## C12H12Br2Cl2CuN2 [P-1]
r2SCAN+rVV10 results
N atomic magnetic moment μ(N): 0.05 μB
Cu atomic magnetic moment μ(Cu): 0.54 μB
Br atomic magnetic moment μ(Br): 0.10 μB

## AuPt<sub>5</sub>Mg<sub>2</sub> [Pbam, #55]
r2SCAN meta-GGA results
λ at the reflectance dip: 740 nm
reflectivity at the dip: 60 %

## monoclinic zirconia [P2<sub>1</sub>/c, #14], aluminum-for-zirconium substitution adjacent to a nitrogen-for-oxygen substitution
r2SCAN meta-GGA results
lowest obtained energy ΔE<sub>min</sub> at 4.63 Å defect spacing and charge -2, measured from the closest-pair configuration: -0.23 eV
lowest obtained energy ΔE<sub>min</sub> at 4.94 Å defect spacing and charge -2, measured from the closest-pair configuration: -0.17 eV

## AlNiY [P-62m, #189]
r2SCAN meta-GGA results
crystal density: 5.35 g cm⁻³
formation energy with respect to competing phases: 8 meV/atom
cohesive energy: 4.71 eV per atom
electronic density of states at the Fermi level N(E<sub>F</sub>): 0.78 per eV per atom

## Ga<sub>3</sub>Au<sub>2</sub>Pd [Pmc2<sub>1</sub>, #26]
r2SCAN meta-GGA results
V/N: 17 Å³ per atom

## GaIrOsTi [Fmm2, #42], spin polarization neglected
r2SCAN meta-GGA results
E<sub>form</sub>: -0.7 eV per atom

## Ca<sub>4</sub>N<sub>2</sub>Te [Cmcm, #63]
r2SCAN meta-GGA results
remark: has imaginary modes; without LO-TO splitting
highest Γ-point phonon frequency: 504 cm⁻¹

## Sr2BiTaO6 [C2/m]
r2SCAN meta-GGA results
remark: with spin-orbit coupling
formation energy with respect to competing phases: 62 meV/atom

## ThAgKCl<sub>6</sub> [P-31c, #163]
r2SCAN+rVV10 results
Th-site V<sub>zz</sub>: -3.67 ×10²¹ V/m²
Th-site field-gradient asymmetry parameter: 0.00
Th quadrupolar coupling constant C<sub>Q</sub> (absolute value): 276 MHz
highest ν<sub>NQR</sub>(Th): 82.8 MHz
Cl-site V<sub>zz</sub>: -3.48 ×10²¹ V/m²
Cl-site field-gradient asymmetry parameter: 0.11

## SrSi<sub>7</sub>N<sub>10</sub> [Pc, #7], vacant nitrogen site, 2a (0.63, 0.13, 0.3), allowed μ<sub>i</sub> giving the lowest defect ΔH<sub>f</sub>
r2SCAN with HSE06 band edges results
remark: further charges may be stable
formation energy (charge -3, Fermi level at VBM): 15.50 eV

## Mo<sub>4</sub>W<sub>3</sub>Nb<sub>2</sub> [P-3m1, #164]
r2SCAN meta-GGA results
reflectance (λ = 450 nm): 57 %
reflectance (λ = 550 nm): 56 %
reflectance (λ = 633 nm): 60 %
reflectance (λ = 650 nm): 60 %

## UNaI<sub>4</sub>Cl<sub>2</sub> [C2, #5]
r2SCAN+U results
average Bader charge of Na: 0.89 e
average Bader charge of U: 2.20 e
average Bader charge of I: -0.46 e
average Bader charge of Cl: -0.62 e

## Sr2Ir2GaGe [P4mm]
DFT (PBEsol) results
ρ(300 K): 35 μΩ cm

## Pb<sub>4</sub>H<sub>8</sub>N<sub>2</sub>S<sub>2</sub> [C2/c, #15]
rev-vdW-DF2 results
hole conductivity effective mass (directional harmonic mean): 0.685 m_e

## CuIBr [P2<sub>1</sub>/c, #14]
r2SCAN+U+rVV10 results
E<sub>form</sub>: -0.3 eV per atom

## Ba6Sr7 [R-3m]
r2SCAN meta-GGA results
E<sub>form</sub>: 0.0 eV per atom

## GaPt<sub>6</sub>Ba<sub>2</sub>Ge [R-3m, #166]
r2SCAN meta-GGA results
ħω_p (intraband, unscreened): 3.24 eV
minimum unscreened plasma energy over polarizations: 1.75 eV
lowest plasmon energy: 11.24 eV
opaque-surface solar absorptance α<sub>sol</sub>: 47 %
visible transmittance T<sub>vis</sub> at a film thickness of 10 nm: 28 %
width of the photon-energy range with hyperbolic dispersion: 0.00 eV

## Sc6As2SeS3 [C2/m]
r2SCAN meta-GGA results
3d-projected local density of states at the Fermi level per eV per scandium atom: 0.72
4s-projected local density of states at the Fermi level per eV per arsenic atom: 0.003
4p-projected local density of states at the Fermi level per eV per arsenic atom: 0.077
4p-projected local density of states at the Fermi level per eV per selenium atom: 0.065
3p-projected local density of states at the Fermi level per eV per sulfur atom: 0.044

## HfNb5Pd2 [Immm], -2% biaxial strain in the (100) plane
r2SCAN meta-GGA results
longest Pd–neighbour distance in the first coordination sphere: 3.031 angstrom
ε<sub>⊥</sub> (normal to the (100) plane): 3.338 %

## AlCu<sub>2</sub>Si<sub>2</sub> [P-3m1, #164]
MACE-MPA-0 (machine-learned potential) results
V/N: 15 Å³ per atom

## K2Pb2S3 [I213]
r2SCAN+rVV10 results
mean Bader atomic volume of potassium: 20.2 Å^3
mean Bader atomic volume of lead: 32.2 Å^3
mean Bader atomic volume of sulfur: 34.6 Å^3

## BaAl(BO<sub>3</sub>)F<sub>2</sub> (BABF) [P-62c, #190], potassium-for-barium substitution
HSE06 hybrid DFT results
remark: further charges may be stable
(0/-1) thermodynamic transition level above the valence band edge: 0.72 eV
(0/-1) thermodynamic transition level below the conduction band edge: 7.58 eV

## MgSc2S4 [Fd-3m]
r2SCAN meta-GGA results
calculated minimum direct band gap: 1.99 eV
observed: band gap 3.0 eV (powder, 300 K, optical)

## ZrHf [Pmma, #51]
r2SCAN meta-GGA results
smallest hafnium–hafnium separation d<sub>min</sub>: 3.15 angstrom
shortest Hf–Zr distance: 3.15 angstrom

## TiSi2C3 [I-4m2], -0.75% uniaxial strain along [001]
MACE-MPA-0+D3(BJ) (machine-learned potential) results
V/N: 11 Å³ per atom

## C<sub>4</sub>H<sub>5</sub>N<sub>9</sub>Zn [P2<sub>1</sub>/c, #14], vacant hydrogen site, crystallographic site 4e, x/a = 0.15, y/b = 0.63, z/c = 0.75
r2SCAN+rVV10 with HSE06 band edges results
zero-phonon line (ZPL) for electron capture at q = +1: 3.59 eV
reorganization energy for electron capture by the q = +1 defect: 0.98 eV
avg. phonon energy (e⁻ capture at q = +1): 136 meV
classical barrier for nonradiative electron capture in the +1 charge state: 1.72 eV
emission peak energy for radiative electron capture in charge state +1: 2.60 eV
luminescence band width at room temperature for capture of an electron by the defect with charge +1: 0.87 eV

## HoCoGa [Pnma], (101) surface, ending in Ho over Ga
r2SCAN meta-GGA results
out-of-plane displacement of outer holmium atoms (positive away from the slab centre): -0.12 angstrom

## V<sub>2</sub>TiSe<sub>4</sub>(20-1) surface [C2/m, #12], Se-terminated, with VSe beneath
r2SCAN meta-GGA results
magnetization integrated within the sphere around each topmost V atom: 1.98 μB

## vanadium disilicide/H-terminated diamond(111) interface
r2SCAN meta-GGA results
areal energy density of the interface: 1.24 J/m^2

## Sn<sub>2</sub>Nb<sub>3</sub>Hf [Amm2, #38]
MACE-MPA-0 (machine-learned potential) results
E<sub>form</sub>: -0.2 eV per atom

## AgSbO<sub>3</sub> (silver antimonate) [C2/m, #12], (001) facet
r2SCAN meta-GGA results
surface ionization potential: 5.5 eV

## Pd2Si [P4/nmm]
r2SCAN meta-GGA results
imaginary part of the interband dielectric function at 0.5 eV: 34
imaginary part of the interband dielectric function at 0.75 eV: 37
imaginary part of the interband dielectric function at 1 eV: 29
imaginary part of the interband dielectric function at 1.25 eV: 29
imaginary part of the interband dielectric function at 1.5 eV: 31
imaginary part of the interband dielectric function at 2 eV: 25